Calculated properties

[PBEsol] Mg2LaWO6 [No. 146]: E_f = -2.72 eV/atom
[r²SCAN+U+rVV10] NaLi2MnBr6 [No. 1]: E_f = -1.37 eV/atom
[r2SCAN] Hf2ZrAlN [No. 63]: intraband plasma frequency = 3.91 eV, rms band velocity at the Fermi level = 4.61 ×10⁵ m/s, ρ0λ product = 15.6 ×10⁻¹⁶ Ω m², lowest Drude plasma frequency = 1.88 eV, maximum plasma frequency = 5.67 eV, ρλ product along the best axis = 8.06 ×10⁻¹⁶ Ω m²
[HSE06] caesium bromide (CsBr) [No. 194], lattice fixed to that of CsI: computed bandgap = 4.94 eV; vs lab value: unstrained CsBr (Pm-3m): band gap = 7.3 eV
[r²SCAN+rVV10] Sn8Ge23TcTe32 (110) [No. 8]: surface energy = 0.36 J/m^2
[HISS] R-niobia: computed Eg (direct) = 5.325 eV; vs lab value: Nb2O5 (orthorhombic T-phase, Pbam): band gap = 3.42 eV (powder, UV-vis spectroscopy)
[r2SCAN] CaIrGe [No. 62]: ρλ along the worst axis = 31.0 ×10⁻¹⁶ Ω m²
[r²SCAN with HSE06 band edges] Cu2InAlS4 [I-42m], N on S's site (remark: further charges may be stable): ZPL energy for electron capture by the 0 charge state = 1.09 eV, lattice relaxation energy for electron capture by the 0 charge state = 0.17 eV, mean energy of the phonons coupled to electron capture by a center of charge 0 = 39 meV, lower bound on the electron–phonon coupling strength (Huang–Rhys S) for electron capture at defect charge 0 = 4.3, classical barrier for nonradiative electron capture in the 0 charge state = 1.27 eV, photoluminescence peak energy for radiative recombination of a conduction-band electron with the defect in charge state 0 = 0.92 eV
[r²SCAN+SOC] Sr3CaPtO6 [No. 167], conduction-band electrons: 300 K Seebeck coefficient when doped to 1e+18 carriers per cubic centimeter = -783 uV/K, 300 K Seebeck coefficient when doped to 1e+19 carriers per cubic centimeter = -584 uV/K, 300 K Seebeck coefficient when doped to 1e+20 carriers per cubic centimeter = -386 uV/K, 300 K Seebeck coefficient when doped to 1e+21 carriers per cubic centimeter = -191 uV/K
[rVV10] lanthanum zirconium oxide (La2Zr2O7) [No. 227]: rigidity modulus μ of the isotropic aggregate = 83.1 GPa, isotropic Young's modulus = 212 GPa, Poisson's ratio of a randomly oriented polycrystal = 0.277, C11 = 263 GPa, C12 = 106 GPa, C13 = 106 GPa; vs lab value: shear modulus = 94.2 GPa (pyrochlore, ceramic, 298 K, fully dense value, ultrasonic pulse-echo), Young's modulus = 238.8 GPa (pyrochlore, ceramic, 298 K, fully dense value, ultrasonic pulse-echo), Poisson's ratio = 0.268 (pyrochlore, 298 K, ultrasonic pulse-echo)
[HSE12s] NaLi4NBr2 [R-3m], (11-20) surface, 9.5 Å film: computed bandgap = 2.10 eV
[r2SCAN] TiCo5Ga4 [P4/mmm]: 3d-projected local density of states at the Fermi level per eV per titanium atom = 0.25, 3d-projected local density of states at the Fermi level per eV per cobalt atom = 0.36, 4s-projected local density of states at the Fermi level per eV per gallium atom = 0.017, 4p-projected local density of states at the Fermi level per eV per gallium atom = 0.11
[r2SCAN] Ag3CuCl4 [No. 121], (100) biaxial strain, ε = +2.4%: computed Eg (direct) = 0.726 eV
[r2SCAN] dicopper tin trisulfide (Cu2SnS3) [No. 43]: density of states at the Fermi energy including spin-orbit interaction = 0.008 per eV per atom
[r2SCAN] Sc4Pd5In [P4/mmm]: elastic stiffness constant C11 = 160 GPa, elastic stiffness constant C12 = 106 GPa, elastic stiffness constant C13 = 103 GPa, elastic stiffness constant C33 = 163 GPa, elastic stiffness constant C44 = 43.8 GPa, elastic stiffness constant C66 = 53.3 GPa
[r2SCAN] SrTiIr2Al [No. 119]: E_f = -0.78 eV/atom